Simulation summary

compound & symmetry & case & functional & remark & result & measured \\
\hline
monoclinic Mo2O3(PO4)2 & C2/m, #12 & - & r²SCAN+U & - & computed energy gap 1.98 eV & - \\
PtCdSn & F-43m & - & r²SCAN & - & mass density 10.88 g/cm^3; energy relative to competing phases 8 meV atom⁻¹; E_coh 3.78 eV/atom; density of states at the Fermi level 0.39 per eV per atom & - \\
tetragonal ZrGeSb & P4/nmm, #129 & - & PBEsol & - & PBEsol orientation-averaged coefficient of linear thermal expansion α at room temperature in the full quasiharmonic approximation 10.8 ×10⁻⁶ K⁻¹; degree of compensation of positive thermal expansion by NTE modes at room temperature, calculated with PBEsol 0.0 % & - \\
MnCoAs & P63/mmc & - & r²SCAN & - & mass density 7.83 g/cm^3; energy relative to competing phases 191 meV atom⁻¹; E_coh 3.75 eV/atom; density of states at the Fermi level 0.45 per eV per atom & - \\
Y3Sc3FePd2 & P-62m & - & PBE & - & mass density 5.53 g/cm^3; E_coh 4.59 eV/atom; density of states at the Fermi level 1.39 per eV per atom & - \\
trigonal RuIrPtCu & P3m1, #156 & - & PET-MAD-S 1.6 (machine-learned potential) & without LO-TO splitting & ω_max(Γ) 259 cm-1 & - \\
tetragonal PtCrO4 & I4_1md, #109 & - & PBEsol+DMFT at 600 K & - & magnetic-ion share of the DMFT DOS at the gap edge where that share is smaller (0 if gapless or if a wide band sets the gap) 0.0 % & - \\
orthorhombic NaMnF4 & Cmm2, #35 & - & r²SCAN+U & - & mass density 3.27 g/cm^3; energy relative to competing phases 36 meV atom⁻¹ & - \\
monoclinic YAsS & C2/m, #12 & - & r²SCAN+D4 & - & magnetic moment per atom 0.00 μB/atom & - \\
monoclinic Li2GaAlS4 & Pc, #7 & - & PBE & - & E_form -1.17 eV/atom & - \\
trigonal CaGa2Te2Br2 & P3m1, #156 & spin polarisation off & r²SCAN+rVV10 & - & computed min. direct gap 1.84 eV & - \\
cubic Hf6CuAu & Pm-3, #200 & - & r²SCAN & - & mass density 13.98 g/cm^3; energy relative to competing phases 127 meV atom⁻¹; E_coh 5.79 eV/atom; density of states at the Fermi level 0.94 per eV per atom & - \\
rhombohedral Ge2I3Br & R-3m, #166 & - & r²SCAN+rVV10 & - & E_form -0.36 eV/atom & - \\
MoSeS & C2/m & sheet, 1 layer & PET-OMAD-S+D3(BJ) (machine-learned potential) & - & E_form -0.74 eV/atom & - \\
tetragonal Pb3Pa2O8 & I4/mmm, #139 & gap: HSE06, wavelength: 589, thickness: 500 & PBE with spin-orbit coupling, by independent particles and with the shift to HSE06's gap, where absorption reaches 1 per μm & by direct transitions alone, 0.30 eV above the indirect gap & absorption onset (α = 1 μm⁻¹) with SOC 3.03 eV & - \\
kotulskite (PdTe) & P6_3/mmc, #194 & 2 GPa & rev-vdW-DF2 & without LO-TO splitting & ω_max(Γ) 174 cm-1 & - \\
ScAuAl & P63mc & - & PBEsol & - & lowest zone-centre optic mode frequency (negative when imaginary) 42.33 cm-1 & - \\
orthorhombic Na3AgS2 & Ibam, #72 & - & r²SCAN+rVV10 & - & electron effective mass 0.43 mₑ & - \\
trigonal InAlP2 & P3m1, #156 & - & LDA & - & computed energy gap 1.35 eV & Al0.5In0.5P (alloy, F-43m): smallest direct gap = 2.69 eV (film, 5 K) \\
hexagonal HfPdGe & P-62m, #189 & - & PBEsol & - & bulk resistivity at room temperature 144.2 μΩ·cm & - \\
RuIrCo & P3m1 & - & LDA & - & E_form 0.11 eV/atom & - \\
cubic NiCu3N & Pm-3m, #221 & - & PBEsol & - & mass density 8.25 g/cm^3; density of states at the Fermi level 0.19 per eV per atom & - \\
Hf2GeAs3 & P-4m2 & - & PBEsol with the coupling to phonons & - & linear specific heat coefficient 6.76 mJ/(mol K²) & - \\
cubic antiperovskite Rb3OBr & - & - & r²SCAN & - & ε_∞ (r2SCAN) 2.81 & - \\